crystal & space group & case & method & remark & result & observed \\
\hline
niobium vanadium telluride Nb2VTe4 & C2/m & - & r2SCAN & metallic, and in good metals electrons carry most of the heat & B/G ratio 1.58; longitudinal elastic wave velocity (vl) 4.09 km s⁻¹; vt 2.40 km s⁻¹; average sound speed v_avg 2.66 km s⁻¹; θ_Debye 273 K; minimum phonon thermal conductivity 0.59 W/(m K) & - \\
calcium oxide CaO2 & C2/c & - & GW (G0W0 from r2SCAN) & - & computed minimum vertical gap between the valence and conduction bands 6.60 eV; Z_VBM 0.78; quasi-particle pole strength at the conduction band bottom 0.81 & - \\
intermetallic MnCo2Tl3 & P4/mmm & - & HSE06 & - & total magnetic moment per atom 1.5 μB per atom & - \\
intermetallic VNi6Al & P63/mmc & - & r2SCAN & - & mean formation energy of a set of vacancies 1.88 eV & - \\
calcium magnesium indium chloride CaMgIn2Cl6 & R-3 & - & r2SCAN+rVV10 & - & closest Mg–Cl contact distance 2.49 Å; closest Ca–Cl contact distance 2.70 Å; closest In–Cl contact distance 3.19 Å & - \\
calcium cobalt silver germanide CaCoAgGe2 & F222 & - & PBEsol & - & average DOS within approximately ±0.4 eV of the Fermi level 0.674 states/eV per atom; spin polarization near the Fermi level -23.28 %; highest Γ-point phonon frequency of the simulation cell 243.1 1/cm; maximum local spin moment 0.940 μ_B & - \\
Y2Hf2O5S2 & I4/mmm & n-type conduction & r2SCAN+SOC & - & Seebeck coefficient at 300 K and a carrier concentration of 1e+18 cm⁻³ -477 μV/K; Seebeck coefficient at 300 K and a carrier concentration of 1e+19 cm⁻³ -280 μV/K; Seebeck coefficient at 300 K and a carrier concentration of 1e+20 cm⁻³ -93 μV/K; Seebeck coefficient at 300 K and a carrier concentration of 1e+21 cm⁻³ -33 μV/K & - \\
Cs2LiAsO4 & Cmc21 & holes & HSE06+SOC & The holes are so heavy that they may hop rather than move in bands, which the calculation assumes & highest power factor normalised by the relaxation time at 300 K 10 ×10¹⁰ W/(m K² s); highest power factor normalised by the relaxation time at 600 K 12 ×10¹⁰ W/(m K² s); highest power factor normalised by the relaxation time at 900 K 12 ×10¹⁰ W/(m K² s) & - \\
Ba4P2FBr & P2/m & - & r2SCAN+D4 & without LO-TO splitting & highest-frequency Γ mode without LO–TO splitting 244 1/cm & - \\
α-Rh2O3 & - & temperature: 600 K & r2SCAN & - & grain-interior phonon thermal conductivity parallel to a at 100 nm grain size 16 W/(m K); b-axis κph within one 100 nm crystallite 16 W/(m K); c-axis lattice thermal conductivity of a single 100 nm grain 15 W/(m K) & - \\
intermetallic MgAg5Ga2 & I4/mmm & - & r2SCAN & - & ρλ along the worst axis 10.1 ×10⁻¹⁶ Ω m² & - \\
tin iridium selenide SnIrSe3 & P21/m & - & r2SCAN+rVV10 & - & lightness (L*) 70; colour parameter a* 4; CIELAB yellow-blue coordinate b* -3; chroma in the CIE L*a*b* colour space 5 & - \\
C49 HfSi2 & Cmcm & biaxial ε∥ = +1.5%, (010) plane & PET-OMat-S (machine-learned potential) & - & elastic strain energy 5.618 meV per atom; mean in-plane stress (negative in compression) 3.603 GPa & - \\
strontium hafnium hydride SrHf2H6 & P4/nmm & (001) slab & r2SCAN & - & γ_surf 0.4 J m-2 & - \\
La4N2Se3 & C2/m & - & r2SCAN+rVV10 and r2SCAN & - & Frohlich constant for electrons 1.92; polaron binding energy for electrons 65 meV; polaron-renormalized electron effective mass 1.0 m_0; mean polar LO phonon energy 34 meV & - \\
L21 NbCo2Al & - & -1% strain applied along the [001] axis & PBEsol & - & computed energy band gap 0.0 eV & - \\
Ca2BN & P21/c & temperature: 300 & Boltzmann equation in PET-MAD, on a structure that the potential relaxed and DFT didn't & without scattering by electrons; metallic, and in good metals electrons carry most of the heat; the lattice part leaves out scattering by electrons, so may be too high & direction-averaged lattice thermal conductivity at 300 K from the phonon BTE with a machine-learning interatomic potential 6.39 W/(m K); κL along the highest-κL direction (BTE, MLIP, 300 K) 10.09 W/(m K); MLIP-BTE phonon thermal conductivity at 300 K, minimised over all directions 4.30 W/(m K); ratio of largest to smallest principal lattice thermal conductivity at 300 K from the phonon Boltzmann equation with a machine-learnt potential 2.35; mean lattice contribution to the thermal conductivity at 300 K with all elements monoisotopic (Boltzmann equation, machine-learnt potential) 6.52 W/(m K); MLIP lattice thermal conductivity in the a direction at 300 K from the phonon BTE 4.34 W/(m K) & - \\
ZnCo3S8 & P63/mmc & - & r2SCAN & - & heat of formation -0.3 eV/atom & - \\
θ-MnN & - & - & r2SCAN & - & a 2.973 Å; c-axis length 4.165 Å & a = 2.994, c = 4.175 Å (synchrotron powder X-ray diffraction) \\
cubic Ge (110) grown on tetragonal ZnGeAs2 (110) & - & - & r2SCAN+rVV10 & not checked against measurements & valence band discontinuity ΔEv (positive if higher in Ge) 0.43 eV; conduction band discontinuity ΔEc (positive if higher in Ge) 0.20 eV & - \\
Ca6PN & C2/m & - & r2SCAN+rVV10 & - & Vzz(P) -1.72 ×10²¹ V/m²; EFG asymmetry parameter η at the P site 0.43; Vzz(N) -0.20 ×10²¹ V/m²; EFG asymmetry parameter η at the N site 0.41; abs(CQ) for N 0.100 MHz; highest N NQR frequency 0.085 MHz & - \\
intermetallic ZrPt9Al2 & P4/mmm & - & r2SCAN & - & density of states at the Fermi energy including spin-orbit interaction 0.51 per eV per atom; cohesive energy including spin-orbit coupling 5.76 eV/atom & - \\
Er2PoS2 & Immm & - & r2SCAN+rVV10 & - & electron band mass 0.64 m_0 & - \\
SrEuI2F2 & P4mm & - & r2SCAN+rVV10 & - & site-resolved magnetic moment (Eu) 6.77 μ_B & - \\